Simulation summary

GeAsS in Pnna, Cl incorporated on the S sublattice by r2SCAN+rVV10 with HSE06 band edges (remark: further charges may be stable) → (−/+) charge transition level above the VBM 1.63 eV, (−/+) charge transition level below the CBM 0.95 eV
ordered Hf0.25Zr0.75Bi in Pmmn, Ta incorporated on the Hf sublattice, on 1 of 4 sublattice sites by BEEF-vdW → DOS within ~0.4 eV of EF 0.611 states/eV per atom
NiTi2O5 in Cmcm by r2SCAN+U → shear modulus 74.7 GPa, Young's modulus of elasticity 197 GPa, Poisson ratio 0.32, mass density 4.29 g/cm^3, bulk modulus −V(∂P/∂V) 183 GPa, Ranganathan–Ostoja-Starzewski anisotropy index 0.22
BaMnSe2 in P21/c by r2SCAN+rVV10 → electron effective mass for density of states calculations 9.6 m0, effective density of states in the conduction band at 300 K 7.4e+20 cm⁻³, separation between the lowest conduction band and the next one of the same spin 0.00 eV, hole eff. mass 8.4 m0, DOS effective mass m*_DOS (holes) 12 m0, valence band effective density of states Nv at 300 K 1.1e+21 cm⁻³
NbAuAg in Cmme by PBEsol → elastic Debye temperature θD 181.0 K
Nb3PtN in Cmcm by r²SCAN → electron occupation of the 4d subshell per niobium atom 4.0, band center ε_4d − EF of occupied Nb states -2.84 eV, electron occupation of the 5d subshell per platinum atom 8.8, band center ε_5d − EF of occupied Pt states -4.22 eV, electron occupation of the 2p subshell per nitrogen atom 4.0, band center ε_2p − EF of occupied N states -6.20 eV
Ca2Sc2Sn2O in I4/mmm by r2SCAN+rVV10 → mass density 4.40 g/cm^3, E_hull (compound itself excluded from the hull) -46 meV per atom, cohesive energy Ec 4.82 eV/atom, N(EF) 0.10 per eV per atom
K3SmGa3B12S12I in P6322 by vdW-DF-cx → cell volume per atom 20.8 Å³ per atom; vs experimental value: volume 21.05 Å³/atom (293 K, diffraction)
Pa2NpO6 in P-3m1 by HSE06 → calculated smallest direct band-gap energy Eg,dir 0.38 eV
Sc2AlGaN4 in R3m by PET-OMat-S (machine-learned potential) → B0 203 GPa
MoMn2B4 in Immm by r²SCAN → B0 260 GPa
VFe8 in I4/mmm, +0.75% biaxial strain in the (001) plane by PBEsol (remark: doubtful) → cell volume per atom 11.1 Å³ per atom